Calculated properties

## potassium iodide (#225)
BEEF-vdW results
elastic constant C33: 27.0 GPa
elastic constant C44: 4.1 GPa
elastic constant C66: 4.1 GPa
observed: C44 = 3.7 GPa (rocksalt)

## wurtzite zinc monoxide
r²SCAN0 results
elastic constant C33: 231 GPa
elastic constant C44: 43.3 GPa
elastic constant C66: 45.3 GPa
observed: C33 = 211 GPa, C44 = 42.5 GPa (at room temperature, on a single crystal), C66 = 44.3 GPa (hexagonal, class 6mm)

## Sc3GaAl2N6 (P3m1)
DFT (PBEsol) results
elastic constant C33: 212.9 GPa
elastic constant C44: 64.09 GPa
Poisson's ratio (Hill average): 0.326
longitudinal speed of sound in a polycrystal: 8.107 km/s
transverse speed of sound in a polycrystal: 4.115 km/s
elastic Debye temperature: 593.0 K

## Hf₂MoAl₃ (#166)
DFT (PBEsol) results
elastic constant C33: 269.4 GPa
elastic constant C44: 103.0 GPa
Drude plasma energy (mean over directions): 3.624 eV
Drude plasma energy (in the basal plane): 3.031 eV
Drude plasma energy (along c): 4.585 eV
resistivity times mean free path, ρλ (mean over directions): 14.45 10⁻¹⁶ Ω m²

## RuPd₈ (#139)
DFT (PBEsol) results
elastic constant C33: 263.8 GPa
elastic constant C44: 99.47 GPa
largest spin moment on one atom: 1.493 μB
Poisson's ratio (Hill average): 0.348
longitudinal speed of sound in a polycrystal: 4.987 km/s
transverse speed of sound in a polycrystal: 2.405 km/s

## YScAlN3 (P3m1)
DFT (PBEsol) results
elastic constant C33: 428.9 GPa
elastic constant C44: 124.9 GPa
Poisson's ratio (Hill average): 0.248
longitudinal speed of sound in a polycrystal: 8.570 km/s
transverse speed of sound in a polycrystal: 4.959 km/s
elastic Debye temperature: 731.4 K

## Rb₄ZnSb₂ (#166)
DFT (PBEsol) results
elastic constant C33: 30.95 GPa
elastic constant C44: 2.62 GPa
Poisson's ratio (Hill average): 0.316
longitudinal speed of sound in a polycrystal: 2.396 km/s
transverse speed of sound in a polycrystal: 1.243 km/s
elastic Debye temperature: 115.6 K

## RuCoNi2Al6 (P3m1)
r2SCAN meta-GGA results
elastic constant C33: 298.4 GPa
elastic constant C44: 78.22 GPa
Poisson's ratio (Hill average): 0.277
longitudinal speed of sound in a polycrystal: 6.947 km/s
transverse speed of sound in a polycrystal: 3.861 km/s
elastic Debye temperature: 531.4 K

## hcp hafnium metal
revTPSS results
elastic constant C33: 212 GPa
elastic constant C44: 55.2 GPa
elastic constant C66: 59.7 GPa
observed: C33 = 196.9 GPa (hcp, single crystal, 298 K, contains 4.1 mass% Zr), C44 = 55.7 GPa, C66 = 51.9 GPa (hexagonal, single crystal, 298 K)

## CeRhIn₅ (#123)
revPBE+D3 results
elastic constant C33: 137 GPa
elastic constant C44: 50.0 GPa
elastic constant C66: 43.2 GPa
observed: C33 = 141.4 GPa (tetragonal HoCoGa5 type, single crystal, 300 K, resonant ultrasound spectroscopy), C44 = 43.4 GPa (tetragonal HoCoGa5 type, single crystal, 300 K, resonant ultrasound spectroscopy), C66 = 41.8 GPa (tetragonal HoCoGa5 type, single crystal, 300 K, resonant ultrasound spectroscopy)

## TiZr₂Ru (#139)
DFT (PBEsol) results
elastic constant C33: 184.6 GPa
elastic constant C44: 65.63 GPa
Poisson's ratio (Hill average): 0.298
longitudinal speed of sound in a polycrystal: 5.372 km/s
transverse speed of sound in a polycrystal: 2.882 km/s
elastic Debye temperature: 365.5 K

## Ba₃Sr₄ (#139)
DFT (PBEsol) results
elastic constant C33: 13.18 GPa
elastic constant C44: 12.72 GPa
Poisson's ratio (Hill average): 0.266